Computed values

ScNbGe [P4/nmm] / r2SCAN, for its lowest face / surface formation energy per unit area 1.13 J m⁻² / work function Φ 2.56 eV
orthorhombic Sc6MnNi [Imm2] / DFT (r2SCAN) / net spin moment 0.32 μB per atom
trigonal LiCo6Ni4 [P-3m1] / DFT (r2SCAN) / area-averaged γ of the equilibrium crystal shape (ECS) 1.67 J m⁻² / Wulff area fraction of the main facet family 46 % / equilibrium crystal shape (ECS) flatness 1.84 / equilibrium crystal shape (ECS) elongation 1 / degree of sphericity of the equilibrium crystal habit 0.84 / formation energy E_f of 5 nm NPs 0.178 eV atom⁻¹
triclinic C6H11N2O4P [P-1] / r2SCAN+rVV10 shifted to the HSE06 gap / n∞ 1.68 / electronic part of the relative permittivity (εel) 2.82 / 589 nm refractive index 1.71 / zero-frequency electronic birefringence Δn(0) 0.246 / birefringence value (Δn) at λ = 589 nm 0.278 / Abbe number Vd 30
TaZn [P4/mmm] / DFT (r2SCAN) / small-sphere absorption in water over the 400–700 nm range 12 μm²/μm³ / small-sphere absorption in water over the 700–1350 nm range 5.1 μm²/μm³
tetragonal LaYO2Te [I4mm] / DFT (r2SCAN) / elastic stiffness constant C11 173 GPa / elastic stiffness constant C12 41.7 GPa / elastic stiffness constant C13 41.5 GPa / elastic stiffness constant C33 121 GPa / elastic stiffness constant C44 14.6 GPa / elastic stiffness constant C66 57.0 GPa
orthorhombic K2CuNiO4 [Fdd2] / r2SCAN+U / number of electrons in occupied 3p states per K atom 6.0 / K 3p-band center vs. VBM (occupied states) -13.02 eV / number of electrons in occupied 3d states per Cu atom 9.0 / Cu 3d-band center vs. VBM (occupied states) -4.48 eV / number of electrons in occupied 3d states per Ni atom 8.0 / Ni 3d-band center vs. VBM (occupied states) -3.39 eV
cubic FeIr3 [Pm-3m] / DFT (r2SCAN) / largest atomic magnetic moment 3.21 μB / volume magnetization μ0M 0.00 T / magnitude of the spin polarisation P at the Fermi energy 0.00 % / energy gain of the FM state over the most stable alternative spin configuration -53 meV per magnetic atom
tetragonal Ag2InBS4 [I-4], +1% biaxial strain parallel to (001) / DFT (PBEsol) / min. optical phonon freq. at Γ (imag. as negative) 27.07 cm⁻¹
amorphous In2O3, Mo on In's site, mean over sites / hybrid DFT (HSE06) (remark: this method missed its lab check; a learned potential made the glass; only 1 of 6 sites gave a value) / vertical charge transition level above the VBM, charge +3 to +2 2.36 eV / vertical (Franck–Condon) +3 → +2 transition level below the CBM -0.27 eV
Sm2Cr2C3 [C2/m] / DFT (r2SCAN) / plasma energy 1.96 eV / rms Fermi velocity ⟨v_F²⟩^(1/2) 2.08 ×10⁵ m/s / bulk resistivity × electron mean free path 28.7 ×10⁻¹⁶ Ω m² / lowest free-carrier plasma energy 1.35 eV / Drude plasma energy (maximum over directions) 2.63 eV / ρλ along the most favorable axis 17.6 ×10⁻¹⁶ Ω m²
monoclinic Ti4SnBi [C2/m] / DFT (r2SCAN) / N_3d(EF) of Ti in states/(eV·Ti atom) 0.83 / N_5s(EF) of Sn in states/(eV·Sn atom) 0.008 / N_5p(EF) of Sn in states/(eV·Sn atom) 0.13 / N_6s(EF) of Bi in states/(eV·Bi atom) 0.008 / N_6p(EF) of Bi in states/(eV·Bi atom) 0.071
amorphous AlN, tellurium substitutional on aluminum (TeAl) / hybrid DFT (HSE06) (remark: this method missed its lab check in oxides; a learned potential made the glass) / standard deviation of the vertical +2 → +1 trap level above the valence band edge, taken over sites 0.34 eV / standard deviation of the vertical 0 → +1 trap level above the valence band edge, taken over sites 0.54 eV
cubic Sc2OsZn(331) [Fm-3m] / DFT (r2SCAN) / E_surf 1.71 J m⁻²
TaFeGa [P-62m] / DFT (r2SCAN) / maximum sphere-projected spin moment 1.91 μB
rhombohedral AsP(0001) [R3m] / r2SCAN+rVV10 / E_surf 0.27 J m⁻²
monoclinic Cu2HgSiTeS3 [Cm], hole carriers / r2SCAN with spin–orbit coupling (remark: The undoped crystal's own electrons and holes change the coefficient by 10 μV/K or more up to 10¹⁸ per cm³ at 600 K and up to 10¹⁹ at 900 K, and the second set's often at heavier doping and lower temperature too. Those values, of which some even have their sign reversed, hang on the gap, and on giving electrons and holes the same relaxation time. r2SCAN usually makes a gap too narrow. HSE06 gives these bands a gap of 1.21 eV) / (PF/τ)_max (300 K) 18 ×10¹⁰ W/(m K² s) / (PF/τ)_max (600 K) 43 ×10¹⁰ W/(m K² s) / (PF/τ)_max (900 K) 61 ×10¹⁰ W/(m K² s)
Mg2(PO4)(OH) [Pnma] / DFT (r2SCAN) / bulk modulus divided by modulus of rigidity 1.86 / vl 8.26 km s⁻¹ / vt 4.62 km s⁻¹ / average acoustic velocity 5.15 km s⁻¹ / T_Debye 702 K / minimum lattice thermal conductivity 2.0 W/mK
tetragonal Na2SrThF8 [I-4m2] / r2SCAN shifted to the HSE06 gap / direct optical absorption onset E_onset at 1 μm⁻¹ 9.32 eV / calculated E_onset − Eg 0.33 eV / direct optical absorption onset E_onset at 10 μm⁻¹ 9.47 eV / direct absorption coefficient at 589 nm 0.00 per μm / ideal solar cell efficiency η (thickness L = 0.5 μm, direct absorption) 0.0 %
LaBr2 [I4/mmm] / rev-vdW-DF2 / atomic volume 29.0 Å3/atom; vs experiment: LaBr2 (P63/mmc): volume 33.71 Å³/atom (diffraction)
monoclinic Ba2Mn(PO4)2(001) [P2_1/c], O termination above Ba and PO2 / r2SCAN+U / sphere-integrated magnetic moment of the topmost manganese atoms 4.06 μB
rhombohedral RbBi(SeO4)2 [R-3] / r2SCAN shifted to the HSE06 gap with spin–orbit coupling / refractive index for 589 nm light polarised normal to the c axis 1.87 / refractive index for 589 nm light polarised parallel to the c-axis 1.90
Ti5TaC5 [C2/m] / DFT (r2SCAN) / worst-axis ρ0λ 20.3 ×10⁻¹⁶ Ω m²
cubic ZnGa2O4(100) on top of cubic RuAl(100) / r2SCAN+rVV10 (remark: an idealized interface; this method failed its lab check) / static (relaxed-ion) inverse interfacial capacitance -0.9 m²/F / relaxed-ion EOT penalty -0.3 Å
VMo3 [Immm] / r2SCAN+SOC / calculated E_gap 0.00 eV
monoclinic Sr8Ru4WTeO24 [C2/m] / hybrid DFT (HSE06) / calculated E_gap 2.66 eV
orthorhombic V12WGe3 [Pmmm] / DFT (r2SCAN) / real part ε1 of the complex permittivity for 633 nm light -3.0 / imaginary permittivity ε″ at 633 nm 28
BaAu2Sb2 [P21/m] / r2SCAN+rVV10 / average net Bader charge per Ba atom 1.34 e / average net Bader charge per Au atom -0.72 e / average net Bader charge per Sb atom 0.05 e
monoclinic AgScV2O7 [C2] / DFT (r2SCAN) / formation enthalpy -2.56 eV atom⁻¹
Li2Pd(IO3)6 [P3] / DFT (r2SCAN) / atomic volume 14.5 Å3/atom
tetragonal Zr2PdCu2 [P4/mbm] / DFT (r2SCAN) / lightness (L*) 72 / CIELAB a* 9 / b* coordinate in CIELAB colour space -2 / chroma C* 9
orthorhombic Ca3Pd4Al4 [Immm] / DFT (r2SCAN) / ε2 at 0.5 eV excluding the intraband (Drude) term 79 / ε2 at 0.75 eV excluding the intraband (Drude) term 39 / ε2 at 1 eV excluding the intraband (Drude) term 35 / ε2 at 1.25 eV excluding the intraband (Drude) term 28 / ε2 at 1.5 eV excluding the intraband (Drude) term 19 / ε2 at 2 eV excluding the intraband (Drude) term 13